Computed values

AlTaY (space group P4/nmm, No. 129)
functional: MACE-MPA-0 (machine-learned potential)
lowest optical phonon at the zone centre (negative if imaginary): 72.63 cm⁻¹

Pt8SiB2 (space group C2/m, No. 12)
functional: DFT (r2SCAN)
resistivity times mean free path along worst axis: 18.1 ×10⁻¹⁶ Ω m²

V2Bi4O11 (space group C2, No. 5)
functional: DFT (r2SCAN)
energy above hull: 33 meV/atom
cohesive energy: 4.78 eV/atom
density: 7.88 g/cm³
formation energy with spin-orbit coupling: -1.741 eV/atom

Sc2FeCo3 (space group R-3m), -0.8% biaxial strain in the (0001) plane
functional: hybrid DFT (HSE06)
density of states within about 0.2 eV of the Fermi level: 0.338 states/eV per atom
spin polarisation near the Fermi level: -32.05 %
largest spin moment on one atom: 2.845 μB

IrSi on AlAs(001)
functional: r²SCAN with HSE06 band edges
remark: this method failed a lab check: a barrier's change between two contacts on one III–V crystal; this method failed a lab check: a barrier's change between two nitrides or other such compounds on Si or Ge
electron barrier: 1.01 eV
hole barrier: 0.98 eV

AgSbAsO6 (space group C2/c)
functional: DFT (r2SCAN)
Curie Weiss temperature: -112 K

AuAg5Mg4 (space group C2/m, No. 12)
functional: DFT (r2SCAN)
electrons per atom (filled shells, Ag 4d): 9.9
band centre from the Fermi level (filled shells, Ag 4d): -5.21 eV
electrons per atom (filled shells, Au 5d): 9.8
band centre from the Fermi level (filled shells, Au 5d): -4.94 eV

MnPO4 (space group C2/c, No. 15)
functional: r²SCAN+U
electron density of states mass: 3.0 m_e
effective density of conduction states at 300 K: 1.3e+20 per cm³
distance to the next conduction band of its spin: 0.00 eV
hole mass: 15 m_e
hole density of states mass: 17 m_e
effective density of valence states at 300 K: 1.8e+21 per cm³

orthorhombic Sr2Si (space group Pnma, No. 62), Al dopant on a Si site (AlSi)
functional: r²SCAN with HSE06 band edges
zero phonon line (hole capture at charge -1): 0.60 eV
relaxation energy (hole capture at charge -1): 0.17 eV
mean phonon energy (hole capture at charge -1): 18 meV
lower bound on the Huang Rhys factor (hole capture at charge -1): 9.5
classical barrier to nonradiative capture (hole capture at charge -1): 0.26 eV
emission peak if radiative (hole capture at charge -1): 0.42 eV

Li2CoC2O6 (space group P21/c, No. 14)
functional: r²SCAN+U
Neel temperature: 7.8 K
mean field temperature: 13 K
Curie Weiss temperature: -11 K
magnon bandwidth: 2.3 meV
fastest magnon speed: 1.2 km/s
slowest magnon speed: 0.39 km/s

NbTaTi (space group P3m1, No. 156)
functional: MACE-MPA-0 (machine-learned potential)
energy of formation: 0.0 eV/atom

aurivilliusite (Hg2OI)
functional: r²SCAN+rVV10
volume: 25 Å³/atom
observed: volume 25.21 Å³/atom (diffraction)

Mo3LiCs2F12 (space group R-3m, No. 166)
functional: r²SCAN+U
net moment: 0.5 μB/atom

Mg4CdTe5 (space group P3m1), at 300 K
functional: r²SCAN+rVV10
lattice thermal conductivity (a): 6.5 W/(m K)
lattice thermal conductivity (b): 6.5 W/(m K)
lattice thermal conductivity (c): 4.0 W/(m K)

MnTaSe4 (space group C2/m)
functional: r²SCAN+rVV10
remark: metallic, and in good metals electrons carry most of the heat
bulk over shear modulus: 1.64
longitudinal sound speed: 3.07 km/s
transverse sound speed: 1.78 km/s
mean sound speed: 1.98 km/s
Debye temperature: 209 K
minimum lattice thermal conductivity: 0.46 W/(m K)

RbAlBr6 (space group P1)
functional: r²SCAN+rVV10
mean electron mass: 1.60 m_e

Mg3BN3 (space group P4/mmm, No. 123), uniaxial strain ε = +0.5% along [001]
functional: MS1
energy relative to the unstrained cell: 0.162 meV/atom
uniaxial stress, positive in tension: 1.322 GPa

TlSi3BO8 (space group P-1, No. 2)
functional: r²SCAN shifted to the HSE06 gap
refractive index at long wavelengths: 1.68
electronic permittivity: 2.83
refractive index at 589 nm: 1.70
birefringence at long wavelengths: 0.018
birefringence at 589 nm: 0.020
Abbe number: 50

ZrTeS (space group Pm, No. 6)
functional: r²SCAN+rVV10
resistivity times mean free path along worst axis: 204 ×10⁻¹⁶ Ω m²

TlSiP (space group R3m, No. 160)
functional: DFT (r2SCAN)
shear modulus (Hill average): 37.58 GPa
Young's modulus (Hill average): 94.39 GPa
elastic constant C11: 114.3 GPa
elastic constant C12: 40.01 GPa
elastic constant C13: 31.08 GPa
elastic constant C33: 148.9 GPa

V3RbSb5 (space group P6/mmm, No. 191)
functional: r²SCAN+rVV10
field gradient Vzz (Rb): 0.95 ×10²¹ V/m²
field gradient's asymmetry (Rb): 0.29
quadrupole coupling size (Rb): 3.07 MHz
highest NQR line (Rb): 1.56 MHz
field gradient Vzz (V): -6.23 ×10²¹ V/m²
field gradient's asymmetry (V): 0.53

Pa2OBr8 (space group Immm, No. 71)
functional: r²SCAN+rVV10
distance to the next valence band: 0.01 eV

bilayer HfNBr
functional: r²SCAN+rVV10
work of separation: 0.265 J/m²
shear stiffness: 10.0 GPa/nm
gap between the layers' outermost nuclei: 3.26 Å

zinc-blende BeTe(110)/tetragonal AgInS2(110) junction, lattice match 2
functional: r²SCAN+rVV10
work of separation: 0.41 J/m²
shortest distance across: 2.04 Å
interface dipole: -0.55 eV